Au2O3 (Fdd2): calculated and measured properties

### Volume
| source | value | notes |
|---|---|---|
| HSE06 | 13.29 Å³/atom | calculated |
| PBE | 13.91 Å³/atom | calculated |
| AM05 | 13.11 Å³/atom | calculated |
| PET-OMAD-S (machine-learned potential) | 13.01 Å³/atom | calculated |
| PET-OMat-S (machine-learned potential) | 13.84 Å³/atom | calculated |
| SevenNet-0+D3(BJ) (machine-learned potential) | 13.5 Å³/atom | calculated |
| r2SCAN | 13.25 Å³/atom | calculated |
| CHGNet 0.3.0 (machine-learned potential) | 14.17 Å³/atom | calculated |
| MACE-MPA-0 (machine-learned potential) | 14.14 Å³/atom | calculated |
| WC | 12.98 Å³/atom | calculated |
| r²SCANh | 13.12 Å³/atom | calculated |
| PBEsol | 13.11 Å³/atom | calculated |
| LDA | 12.63 Å³/atom | calculated |
| SevenNet-0 (machine-learned potential) | 14.2 Å³/atom | calculated |
| experiment | 12.95 Å³/atom | diffraction |

### Entropy at 300 K
| source | value | notes |
|---|---|---|
| PBEsol | 108.8 J/(K mol Au2O3) | calculated |
| r2SCAN | 107.2 J/(K mol Au2O3) | calculated |
| PET-OMAD-S (machine-learned potential) | 110.3 J/(K mol Au2O3) | calculated |
| experiment | 125 J/(mol K) | standard entropy, 298 K |
| experiment | 125.5 J/(mol K) | standard entropy, 298 K |
| experiment | 126 J/(mol K) | standard entropy, 298 K |

### Density
| source | value | notes |
|---|---|---|
| r²SCAN+rVV10 | 11.32 g/cm³ | calculated |
| r2SCAN | 11.08 g/cm³ | calculated |
| PBEsol | 11.19 g/cm³ | calculated |
| HSE06 | 11.04 g/cm³ | calculated |
| r²SCANh | 11.19 g/cm³ | calculated |
| PBE | 10.54 g/cm³ | calculated |
| experiment | 10.61 g/cm³ | - |
| experiment | 11.33 g/cm³ | - |